Simulation summary

Within r²SCAN, Ni4CuAl2 (space group P2_1/m, No. 11) is found to have a Fermi-level density of states of 0.54 per eV per atom.
Pnma Sb2S3(100) on I4/mmm Sr2ZnN2(001) was studied in r2SCAN+rVV10 with HSE06 band edges, where its valence band offset ΔEv (positive if lower in Sr2ZnN2) equals -1.27 eV and its conduction band offset ΔEc (positive if lower in Sr2ZnN2) equals -1.10 eV.
RaTe3O8 (space group P42/m) was studied in DD-r2SCANH with spin-orbit coupling, where its minimum direct energy gap less the fundamental gap with the dielectric-dependent hybrid DD-r²SCANH equals 0.05 eV.
Zn2Ga2Sn (space group I4/mmm, No. 139) was studied in r²SCAN, where its real dielectric function ε1(633 nm) equals -44 and its imaginary part of the relative permittivity at 633 nm equals 33.
monoclinic scandium oxide was studied in rigid-ion Morse (force field), where its average volume per atom equals 11.6 Å3/atom. Experiment gives Sc2O3 (Ia-3) a volume of 11.80 Å³/atom (diffraction).
BaZnBe2(BO3)2F2 (space group P-3, No. 147) was studied in r²SCAN, where its average vibrational frequency of the barium atoms equals 104 cm-1, its average vibrational frequency of the zinc atoms equals 168 cm-1, its average vibrational frequency of the beryllium atoms equals 687 cm-1, its average vibrational frequency of the boron atoms equals 914 cm-1, its average vibrational frequency of the oxygen atoms equals 532 cm-1 and its average vibrational frequency of the fluorine atoms equals 303 cm-1.
FeGa3O6 (space group P-6m2, No. 187) was studied in r2SCAN+rVV10, where its largest atomic magnetic moment equals 3.52 Bohr magnetons, its μ0M equals 0.00 T and its energetic preference for ferromagnetism over the lowest-lying alternative ordering equals -428 meV per magnetic atom.
Within r2SCAN + spin-orbit coupling, SrPdF4 (space group I4/mcm, No. 140) (remark: The undoped crystal's own electrons and holes change the coefficient by 10 μV/K or more up to 10¹⁸ per cm³ at 900 K, and the second set's often at heavier doping and lower temperature too. Those values hang on the gap, and on giving electrons and holes the same relaxation time. r2SCAN usually makes a gap too narrow. HSE06 gives these bands a gap of 3.58 eV; The holes are so heavy that they may hop rather than move in bands, which the calculation assumes) is found to have an intrinsic Seebeck coefficient along the a axis at 900 K of -789 μV K⁻¹ and a Sc (undoped, 900 K) of -943 μV K⁻¹.
Ti2TaAu3C2 (space group R-3m) was studied in r²SCAN, where its bulk modulus B equals 182 GPa.
La2NiPtGe4 (space group Amm2, No. 38) (1 + 1 superlattice) was studied in mBEEF (remark: doubtful: it includes the strain energy of another functional's geometry), where its E_f equals -0.94 eV per atom.
Within r2SCAN with HSE06 band edges, an O self-interstitial in ilmenite-type calcium stannate (remark: further charges may be stable) is found to have a number of unpaired electrons (q = +3) of 1, a number of unpaired electrons (q = +1) of 1, a number of unpaired electrons (q = 0) of 0.00, a number of unpaired electrons (q = -1) of 1 and a number of unpaired electrons (q = -2) of 0.00.
Within r²SCAN, CsRb3Tl2F6 (space group C2/m, No. 12) is found to have a splitting of the top two valence bands of 0.00 eV.
Within GGA-PBEsol, Pd3TiS4 (space group Pm-3n, No. 223) is found to have an E_f of -0.52 eV per atom.
Zr2CuSi (space group P2_1/m, No. 11) was studied in r²SCAN, where its normalized volume derivative of the magnetic moment, (V/M)(dM/dV) equals 0.86 and its bulk modulus (K) equals 138 GPa.
Within r2SCAN+rVV10, silver hydrosulfide (space group Aem2, No. 39) is found to have a root-mean-square displacement of silver atoms along a at 298 K of 0.219 Å, an rms vibrational amplitude of Ag in the b direction at 298 K of 0.205 Å, a root mean square atomic displacement (Ag, ∥ c, 298 K) of 0.173 Å, a root-mean-square displacement of hydrogen atoms along a at 298 K of 0.270 Å, an rms vibrational amplitude of H in the b direction at 298 K of 0.312 Å and a root mean square atomic displacement (H, ∥ c, 298 K) of 0.235 Å.
Within r2SCAN+rVV10, In3Te4Br (space group Pna2_1, No. 33) is found to have an average volume per atom of 36.3 Å3/atom.
Within r²SCAN, Sr3In9Ga2 (space group Immm, No. 71) is found to have a R at λ = 450 nm of 68 %, a R at λ = 550 nm of 65 %, a R at λ = 633 nm of 64 % and a R at λ = 650 nm of 64 %.
Within r2SCAN+rVV10, chalcopyrite cadmium tin arsenide is found to have a volume-specific absorption cross-section σ_abs/V of a small sphere in H₂O (400–700 nm) of 9.6 μm²/μm³ and a volume-specific absorption cross-section σ_abs/V of a small sphere in H₂O (700–1350 nm) of 1.7 μm²/μm³.
Within r2SCAN+rVV10, BaCuBr4 (space group I-4m2, No. 119) is found to have a me* (∥ ab) of 4.7 m₀.
TiCu4Au (space group F-43m) was studied in r²SCAN, where its average volume per atom equals 13.1 Å3/atom.
Within r2SCAN with HSE06 band edges, a Pt self-interstitial in β-platinum dioxide (space group Pnnm, No. 58) (in equilibrium with the phases into which the crystal would decompose) (remark: further charges may be stable) is found to have a defect formation energy at mid-gap of 5.00 eV.
CrMnGa (space group I4mm, No. 107) was studied in r²SCAN, where its imaginary part of the interband dielectric function at 0.5 eV equals 49, its imaginary part of the interband dielectric function at 0.75 eV equals 25, its imaginary part of the interband dielectric function at 1 eV equals 32, its imaginary part of the interband dielectric function at 1.25 eV equals 34, its imaginary part of the interband dielectric function at 1.5 eV equals 29 and its imaginary part of the interband dielectric function at 2 eV equals 18.
Within HSE, diniobium carbide (space group Pnma, No. 62) is found to have an electronic DOS in a window of about ±0.4 eV centered on the Fermi energy of 0.228 states/eV per atom.
Within r²SCAN, GdSn3 (space group Pm-3m, No. 221) is found to have an unscreened Drude plasma energy of 6.76 eV, a ħω of the lowest plasmon of 14.37 eV, a plasmonic figure of merit −ε′/ε″ at 633 nm of 0.66, a total solar absorptance of an opaque surface of 24 %, a luminous transmittance T_lum for a 10 nm thin film of 17 % and a mean interband ε″ (800–2500 nm) of 48.